DFT results

zinc diphosphide (P3̄m1, #164) / LDA / bulk elastic modulus 98 GPa [experimental value: ZnP2 (P41212): bulk modulus 63.6 GPa (single crystal, ultrasonic velocities)]
Tm₆UO₁₂ (R3̄, #148), N replacing O (NO), 18f (0.03, 0.2, 0.89) / r2SCAN with HSE06 band edges (remark: further charges may be stable) / full width at half maximum of the emission band at 300 K for electron capture at charge 0 0.58 eV
monoclinic HfO2 (P21/c), F on O's site next to S on O's site / HSE06 (remark: F_O–S_O(+7) is lower with its parts further apart; F_O–S_O(+7) may not be converged; S_O(+8) may not be converged; a level of F_O–S_O may be missing) / binding energy E_b for Fermi level at the host's own trapped hole's level (> 0 is attractive) -1.71 eV
ZnSe (R3m) / r2SCAN / electron effective mass for density of states calculations 0.13 m_0 / conduction-band effective DOS at 300 K 1.2e+18 cm⁻³ / energy separation between the two lowest conduction bands 0.90 eV / m_h* 0.96 m_0 / hole DOS mass m_dh 1.6 m_0 / valence band effective density of states N_v at 300 K 5.1e+19 cm⁻³ [experimental value: ZnSe (phase not stated): hole mass 0.6 m_e (300 K, zincblende and wurtzite not distinguished)]
AgIrBr6 (C2/m) / r2SCAN+rVV10 / wavelength at the reflectance minimum 600 nm / reflectivity at the dip wavelength 9 %
CeMgRuRh (Pmmm, #47) / r2SCAN / Drude plasma energy ħΩ_p 4.80 eV / r.m.s. Fermi speed 5.75 ×10⁵ m/s / ρλ 12.9 ×10⁻¹⁶ Ω m² / lowest free-carrier plasma energy 4.36 eV / maximum plasma energy ħω_p 5.01 eV / best-axis ρλ 12.0 ×10⁻¹⁶ Ω m²
KNaZnTe₂ (I4̄m2, #119) / PET-OMat-S (machine-learned potential) / softest optical mode frequency at q = 0 (negative if unstable) 45.59 cm-1
Sn₂Ge₂S₃Se (Cm, #8) / PBEsol / softest optical mode frequency at q = 0 (negative if unstable) 58.29 cm-1
Ta3Fe4Ga (R-3m) / r2SCAN / formation energy from the elements -0.1 eV/atom
PdPtCuAl (Pmmm, #47) / r2SCAN (remark: metallic, and in good metals electrons carry most of the heat) / bulk/shear modulus ratio 2.33 / longitudinal wave speed c_L 5.10 km s⁻¹ / shear sound velocity 2.66 km s⁻¹ / Debye sound velocity v_D 2.98 km s⁻¹ / θ_D 371 K / minimal lattice thermal conductivity (k_min) 1.0 W m⁻¹ K⁻¹
Li2BeCl4 (I-42m) / r2SCAN / formation energy from the elements -1.9 eV/atom [experimental value: Li2BeCl4 (phase not stated): formation enthalpy -1320 kJ/mol (298 K)]
ordered Mg₀.₂₅Cd₀.₇₅Se (P4̄3m, #215), (210) face, terminated by a half-occupied layer of Cd, with a half-occupied layer of Se, Mg (out of MgCd) and 2 Se beneath, from the bulk band edges / r2SCAN+rVV10 / valence band maximum below the vacuum level 5.8 eV